How well do first-principles methods describe D03-ordered Fe3Al?

### C44
| source | value | notes |
|---|---|---|
| lab | 131 GPa | 298 K |
| lab | 131.7 GPa | - |
| DFT (PBEsol) | 158 GPa | calculated |
| MS2 | 178 GPa | calculated |
| optB86b-vdW | 148 GPa | calculated |
| DFT-LDA | 166.9 GPa | calculated |
| vdW-DF-cx | 154 GPa | calculated |
| AM05 | 161 GPa | calculated |
| revPBE+D3 | 163 GPa | calculated |
| DFT (PBE) | 141 GPa | calculated |
| rVV10 | 144 GPa | calculated |
| PBE+D3 | 156 GPa | calculated |
| revPBE | 132 GPa | calculated |
| PET-OMat-S (machine-learned potential) | 124.8 GPa | calculated |
| vdW-DF3-opt2 | 148 GPa | calculated |
| optB88-vdW | 137 GPa | calculated |

### Net moment
| source | value | notes |
|---|---|---|
| lab | 1.3 μB | saturation moment per atom |
| optB88-vdW | 1.468 μB/atom | calculated |
| DFT (PBE) | 1.494 μB/atom | calculated |
| DFT-LDA | 1.425 μB/atom | calculated |
| HSE06 hybrid DFT | 2.122 μB/atom | calculated |
| PBE0 | 2.228 μB/atom | calculated |
| PBEsol+SOC | 1.446 μB/atom | calculated |
| LAK | 2.021 μB/atom | calculated |
| HSEsol | 2.034 μB/atom | calculated |
| TM | 1.505 μB/atom | calculated |
| OFR2 | 1.518 μB/atom | calculated |
| DFT (PBEsol) | 1.447 μB/atom | calculated |
| r2SCAN meta-GGA | 1.857 μB/atom | calculated |
| WC | 1.47 μB/atom | calculated |
| revPBE | 1.532 μB/atom | calculated |

### Resistivity at 300 K
| source | value | notes |
|---|---|---|
| lab | 80 μΩ cm | - |
| DFT (PBEsol) | 16 μΩ cm | calculated |
| phonons alone in PBEsol, with the spins held in order, at 300 K | 15.96 μΩ cm | calculated |

### Lattice constant a
| source | value | notes |
|---|---|---|
| lab | 5.78 Å | DO3, given for 25-35 at.% Al |
| lab | 5.793 Å | D03, XRD |
| lab | 5.792 Å | BiF3 type (D03) |
| optB86b-vdW | 5.698 Å | calculated |
| PBE0 | 5.908 Å | calculated |
| optB88-vdW | 5.723 Å | calculated |
| r2SCAN+D4 | 5.767 Å | calculated |
| DFT (PBE) | 5.74 Å | calculated |
| DFT (PBEsol) | 5.662 Å | calculated |
| rVV10 | 5.752 Å | calculated |
| RPBE | 5.803 Å | calculated |
| r2SCAN meta-GGA | 5.786 Å | calculated |
| B3LYP | 5.901 Å | calculated |
| BLYP | 5.807 Å | calculated |
| vdW-DF3-opt2 | 5.693 Å | calculated |
| HSE06 hybrid DFT | 5.903 Å | calculated |
| DFT-LDA | 5.541 Å | calculated |

### Formation energy
| source | value | notes |
|---|---|---|
| lab | -78 kJ/mol, or -0.202 eV/atom | formation enthalpy, assessed experimental data |
| PBE0 | -0.124 eV/atom | calculated |
| MACE-MPA-0 (machine-learned potential) | -0.202 eV/atom | calculated |
| DFT (PBE) | -0.19 eV/atom | calculated |
| DFT-LDA | -0.096 eV/atom | calculated |
| rev-vdW-DF2 | -0.189 eV/atom | calculated |
| HSE06 hybrid DFT | -0.111 eV/atom | calculated |
| vdW-DF-cx | -0.181 eV/atom | calculated |
| DFT (PBEsol) | -0.192 eV/atom | calculated |
| HSEsol | -0.109 eV/atom | calculated |
| r2SCAN+D4 | -0.147 eV/atom | calculated |
| r2SCAN meta-GGA | -0.142 eV/atom | calculated |
| BEEF-vdW | -0.186 eV/atom | calculated |
| revPBE | -0.181 eV/atom | calculated |
| r2SCANh | -0.113 eV/atom | calculated |

### Thermal expansion at 300 K
| source | value | notes |
|---|---|---|
| lab | 19 10⁻⁶/K | DO3 |
| r2SCAN meta-GGA | 13.2 10⁻⁶/K | calculated |
| r2SCAN, quasi-harmonic to first order | 12.43 10⁻⁶/K | calculated |